When NaClO3 (P213, 20 atoms per cell, powder, 305 K, X-ray diffraction) is measured, the volume of the conventional unit cell is 284.6 Å³, or 14.23 Å³ per atom.

When K2PtCl6 (Fm-3m, 36 atoms per cell, 120 K, diffraction) is measured, the volume of the conventional unit cell is 908.8 Å³, or 25.24 Å³ per atom.

When BaZn2As2O8 (P21/c, Z = 4, diffraction) is measured, the volume of the conventional unit cell is 827 Å³, or 15.90 Å³ per atom.

When NiO (fcc, Fm-3m, Z = 4) is measured, the volume of the conventional unit cell is 72.88 Å³, or 9.11 Å³ per atom.

Researchers measured N2H8PO3F (Pna21, 60 atoms per cell, 293 K, diffraction) and found that its volume of the conventional unit cell is 544 Å³, or 9.07 Å³ per atom.

When ZnPH5C2N4O3 (C2/c, 128 atoms per cell, 298 K, diffraction) is measured, the volume of the conventional unit cell is 1441 Å³, or 11.26 Å³ per atom.

Researchers measured ErHO (F-43m, 12 atoms per cell, 295 K, neutron powder diffraction) and found that its volume of the conventional unit cell is 144.4 Å³, or 12.03 Å³ per atom.

When TbRhIn (P-62m, 9 atoms per cell, X-ray diffraction) is measured, the volume of the conventional unit cell is 189.2 Å³, or 21.02 Å³ per atom.

Researchers measured NaMoF6 (cubic, NaSbF6 type, Fm-3m, 32 atoms per cell, X-ray powder diffraction) and found that its volume of the conventional unit cell is 541.3 Å³, or 16.92 Å³ per atom.

When ZnH14C4S2N2O7 (P-1, 60 atoms per cell, 296 K, diffraction) is measured, the volume of the conventional unit cell is 541.4 Å³, or 9.02 Å³ per atom.

When C5H6NO4S (P-1, 34 atoms per cell, diffraction) is measured, the volume of the conventional unit cell is 358.1 Å³, or 10.53 Å³ per atom.

When Sn (β-Sn, I41/amd, 4 atoms per cell, polycrystal, matrix phase in melt-spun Sn-3.5Ag alloy, X-ray diffraction) is measured, the volume of the conventional unit cell is 108.2 Å³, or 27.04 Å³ per atom.

When Ca9Mn4Bi9 (Pbam, Z = 2, 90 K, diffraction) is measured, the volume of the conventional unit cell is 1316 Å³, or 29.90 Å³ per atom.

When HfO2 (Fm-3m, 12 atoms per cell, diffraction) is measured, the volume of the conventional unit cell is 133.8 Å³, or 11.15 Å³ per atom.

Researchers measured PuBi (fcc, Fm-3m, 8 atoms per cell) and found that its volume of the conventional unit cell is 256.2 Å³, or 32.02 Å³ per atom.

When Sn (Fd-3m, 8 atoms per cell, 298 K, semiconducting form) is measured, the volume of the conventional unit cell is 273.2 Å³, or 34.15 Å³ per atom.